Task: estimate the GGA-PBEsol result for InGaAs2O8 in C2.
Answer: bulk modulus 13 GPa

Q: What does r²SCAN give for orthorhombic BaCu3Ga2 in Cmcm?
A: The magnetic moment is 0.00 μB per atom.

Task: estimate the r2SCAN+rVV10 result for tetragonal WSiSe in P4/nmm.
Answer: density of states within about 0.2 eV of the Fermi level 0.365 states/eV per atom

Task: estimate the r2SCAN+U result for orthorhombic Co3P6O20 in C2221.
Answer: electron mass (along c) 14 m_e

Q: What does r2SCAN+U give for monoclinic KFe3(HAsO4)2(AsO4)2 in C2/c?
A: The energy above hull is 0.0 meV/atom and the density is 3.72 g/cm³.

Task: estimate the AMSET without the carriers' screening of phonons (r2SCAN's bands fitted to HSE06's, with spin-orbit coupling) result for orthorhombic CdZnSbAs in P212121 (temperature: 600, bands: hse06, carriers: holes, doping: 19).
Answer: mobility of holes at 600 K by AMSET 155 cm²/(V s), mobility of holes at 600 K by AMSET along the second-best axis 178 cm²/(V s), share of polar phonons in the pure crystal's scattering of holes at 600 K 98 %, mobility with 10¹⁹ holes per cm³ at 600 K by AMSET 126 cm²/(V s) and conductivity with 10¹⁹ holes per cm³ at 600 K by AMSET 202 S/cm

Task: estimate the r²SCAN result for monoclinic Ba2Cu2Cd2S5 in C2/m.
Answer: electron density of states mass 0.30 m_e, effective density of conduction states at 300 K 4.1e+18 per cm³, distance to the next conduction band 0.76 eV, hole mass 1.0 m_e, hole density of states mass 1.3 m_e and effective density of valence states at 300 K 3.7e+19 per cm³

Task: estimate the r2SCAN0 result for monoclinic CuRhTe4 in P2/m.
Answer: calculated band gap 0.00 eV

Q: What does r2SCAN+rVV10 give for rhombohedral KBiSe2 in R-3m (at 300 K)?
A: The lattice thermal conductivity is 1.8 W/(m K), the isotopically pure lattice thermal conductivity is 1.9 W/(m K), the lattice thermal conductivity in 100 nm grains is 1.6 W/(m K), the lattice thermal diffusivity is 1.4 mm²/s, the isochoric heat capacity is 1.35 MJ/(m³ K) and the heat capacity weighted anharmonic linewidth percent of frequency is 4.5.

Q: What does r2SCAN+U give for tetragonal CrNb2O6 in P42/mnm?
A: The shear modulus is 109 GPa, the Young's modulus is 284 GPa, the Poisson ratio is 0.30, the density is 5.52 g/cm³, the hydrostatic bulk modulus is 237 GPa and the universal anisotropy index is 1.3.

Q: What does HSE06 give for the zinc-zinc pair (ZnIn–ZnIn) in zinc blende indium monophosphide (remark: the host may rearrange around Zn_In–Zn_In(0))?
A: The binding energy (positive if they attract) (Zn_In(-1) + Zn_In(-1) + 2 h⁺ → Zn_In–Zn_In(0)) is 0.17 eV.

Q: What does HSE06 give for α-anhydrous beryllium sulfate?
A: The volume is 12.0 Å³ per atom.
Experimentally, it has a volume of 11.59 Å³/atom (diffraction).

Task: estimate the r²SCAN result for orthorhombic Na2PdS2 in Immm.
Answer: energy above hull 14 meV/atom, cohesive energy 3.41 eV/atom and density 3.65 g/cm³

Q: What does HSE03 give for tetragonal BaNa2Y in P4/mmm (on the lattice of BaCa2Y)?
A: The density of states within about 0.2 eV of the Fermi level is 1.497 states/eV per atom and the mean Fermi velocity is 2.027 10⁵ m/s.

Task: estimate the r2SCAN+U result for monoclinic Zn2NiTeO6 in C2/c (remark: elastically unstable).
Answer: elastic constant (C46) -39.8 GPa

Q: What does r2SCAN+rVV10 with HSE06 band edges give for Ag(111) deposited on Al2SiO5(101)?
A: The electron barrier is 2.64 eV.

Q: What does PBE0 give for the boron-titanium pair (BSi–TiSi) in β-trisilicon tetranitride?
A: The binding energy (positive if they attract) (B_Si(0) + Ti_Si(0) → B_Si–Ti_Si(0)) is 0.20 eV, the binding energy (positive if they attract) (B_Si(-1) + Ti_Si(0) → B_Si–Ti_Si(-1)) is 0.22 eV and the binding energy (positive if they attract) (B_Si(-1) + Ti_Si(-1) → B_Si–Ti_Si(-2)) is -0.27 eV.

Task: estimate the r2SCAN+rVV10 result for orthorhombic ZnSnSbAs in I212121.
Answer: states at Fermi level with spin-orbit coupling 0.002 per eV per atom

Task: estimate the rSCAN result for cubic PtAg3 in Pm-3m.
Answer: volume 16.6 Å³ per atom

Q: What does r2SCAN+U give for rhombohedral nickelic oxide in R-3c?
A: The bulk modulus is 205 GPa.

Task: estimate the r²SCAN result for the (110) tetragonal Ta3Si2 surface in P4/mbm (outermost layer Ta2Si2, subsurface Si and, on the other side, outermost layer Si, subsurface Ta).
Answer: mean surface energy 2.50 J/m² and mean tensile surface stress averaged over directions 2.3 N/m

Q: What does r²SCAN give for SrPt2GaGe in P4/nmm?
A: The electrons per atom (filled shells, Pt 5d) is 9.1, the band centre from the Fermi level (filled shells, Pt 5d) is -3.65 eV, the electrons per atom (filled shells, Ga 4s) is 1.3, the band centre from the Fermi level (filled shells, Ga 4s) is -6.55 eV, the electrons per atom (filled shells, Ga 4p) is 2.2 and the band centre from the Fermi level (filled shells, Ga 4p) is -3.38 eV.

Q: What does HSE06 give for TiSn2O6 in P42/mnm?
A: The calculated least direct gap is 3.54 eV, the calculated band gap with spin-orbit coupling is 3.54 eV and the calculated least direct gap with spin-orbit coupling is 3.54 eV.

Task: estimate the r²SCAN result for cubic Sr2GaTcO6 in Fm-3m.
Answer: magnetic moment 0.20 μB per atom